The first electron affinity of the potassium (K) atom is 48 kJ/mol. The first electron affinity of the bromine (Br) atom is 325 kJ/mol.